Q: What does r2SCAN+U give for TlCu2F4 (C2/c)?
A: The average volume per atom is 15 Å3/atom.

Task: estimate the r2SCAN+rVV10 result for Nb3TeCl7 (P-3m1).
Answer: average volume per atom 24 Å3/atom

Q: What does SevenNet-0 (machine-learned potential) give for Cu3PtCo2 (Amm2)?
A: The average volume per atom is 13 Å3/atom.

Q: What does hybrid DFT (HSE06) give for GaNi5P (P4/mmm) (+2% equibiaxial strain in (100))?
A: The average volume per atom is 11 Å3/atom.

Task: estimate the DFT (r2SCAN) result for Ti3Zn2O8 (C2/m).
Answer: average volume per atom 11 Å3/atom

Task: estimate the DFT (r2SCAN) result for Sc3Ge2 (P4/mbm).
Answer: average volume per atom 20 Å3/atom

Q: What does r2SCAN+rVV10 give for IrRaCl6 (C2/c)?
A: The average volume per atom is 28 Å3/atom.

Task: estimate the DFT (r2SCAN) result for TaInBi2O7 (Imma).
Answer: average volume per atom 14 Å3/atom

Task: estimate the DFT (r2SCAN) result for a random alloy of Nb3Te0.75Au0.25 (Pm-3n).
Answer: average volume per atom 18 Å3/atom

Task: estimate the DFT (r2SCAN) result for Ga3Zn2Ba (P6/mmm).
Answer: average volume per atom 21 Å3/atom

Measurements on LiRbS (P4/nmm) find a volume of 23.67 Å³/atom (diffraction).
Task: estimate the DFT (PBEsol) result for LiRbS (P-6m2).
Answer: average volume per atom 25 Å3/atom

Task: estimate the DFT (PBEsol) result for Cr2La2CSi2 (I4/mmm).
Answer: average volume per atom 18 Å3/atom

Task: estimate the PET-OMat-S (machine-learned potential) result for PtNi5Co4 (Amm2).
Answer: average volume per atom 11 Å3/atom

Q: What does DFT (r2SCAN) give for Ni4Ca4Si3 (Cmcm)?
A: The average volume per atom is 19 Å3/atom.

Q: What does rev-vdW-DF2 give for BiSb3Te6 (R3m)?
A: The average volume per atom is 33 Å3/atom.

Q: What does r2SCAN+rVV10 give for Pu3NpRb3Te8 (R-3m)?
A: The average volume per atom is 41 Å3/atom.